W(111)–ML WSi2N4 interface
functional: r²SCAN+rVV10
unrelaxed work of separation W_sep: 0.483 J/m^2
interlayer distance: 2.894 Å
WF of the contact: 4.335 eV
change in vacuum level upon adsorption of the 2D material: -1.030 eV

(NH4)2MoCl6 (C2/m)
functional: r²SCAN+U+rVV10 shifted to the HSE06 gap
refractive index at 589 nm normal to the bc plane: 1.91
refractive index n along [010] at λ = 589 nm: 2.26
index of refraction for c-polarized light (589 nm): 2.26

CaRh2O4 (Fd-3m), holes
functional: r²SCAN+SOC
remark: The undoped crystal's own electrons and holes change the coefficient by 10 μV/K or more up to 10¹⁸ per cm³ at 900 K, and the second set's often at heavier doping and lower temperature too. Those values hang on the gap, and on giving electrons and holes the same relaxation time. r2SCAN usually makes a gap too narrow. HSE06 gives these bands a gap of 3.12 eV
(S²σ/τ)_max at T = 300 K: 16 ×10¹⁰ W/(m K² s)
(S²σ/τ)_max at T = 600 K: 19 ×10¹⁰ W/(m K² s)
(S²σ/τ)_max at T = 900 K: 21 ×10¹⁰ W/(m K² s)

ordered Ga0.1875Al0.8125 (Amm2)
functional: r2SCAN
calculated band gap: 0.00 eV

BiSnMoO6 (P42nm)
functional: r²SCAN+U
bulk modulus divided by modulus of rigidity: 2.50
longitudinal sound velocity v_L: 6.04 km s⁻¹
transverse sound velocity: 3.08 km s⁻¹
mean sound velocity v_m: 3.46 km s⁻¹
Debye temperature (Θ_D): 435 K
minimum lattice thermal conductivity κ_min: 1.2 W/(m K)

Na2W2O7 (Cmce)
functional: revPBE+D3
remark: D3 may have made this false
average volume per atom: 14.7 Å³/atom
experimental value: volume 14.36 Å³/atom (diffraction)

ZrIrBi (F-43m)
functional: r2SCAN
root-mean-square displacement of Zr along one axis at 298 K: 0.064 Å
root-mean-square displacement of Ir along one axis at 298 K: 0.065 Å
root-mean-square displacement of Bi along one axis at 298 K: 0.066 Å

CsAcSeTe (R3m)
functional: optB88-vdW
calculated lowest direct band-gap energy E_dir: 2.190 eV

La6CoIr2Pd (R3)
functional: r2SCAN
unscreened free-carrier plasma energy ħω_p: 2.15 eV
smallest principal Drude plasma energy ħω_p: 2.08 eV
ħω of the lowest plasmon: 10.53 eV
solar absorptance at zero transmittance: 46 %
visible light transmission (VLT) through a 10 nm film: 27 %
bandwidth of hyperbolic dispersion: 0.00 eV

TiTaSnC (P-6m2)
functional: r2SCAN
V_zz(Ti): 1.60 ×10²¹ V/m²
quadrupole asymmetry parameter for titanium: 0.00
absolute value of the nuclear quadrupole coupling constant of titanium: 9.57 MHz
highest nuclear quadrupole resonance frequency of titanium: 2.05 MHz
V_zz(Ta): 8.92 ×10²¹ V/m²
quadrupole asymmetry parameter for tantalum: 0.00

Sr5InS6 (C2/m)
functional: r²SCAN+rVV10
calculated minimum direct band gap: 0.43 eV

Cu2AlSi (Fm-3m)
functional: r²SCAN+rVV10
ΔH_f: 0.16 eV atom⁻¹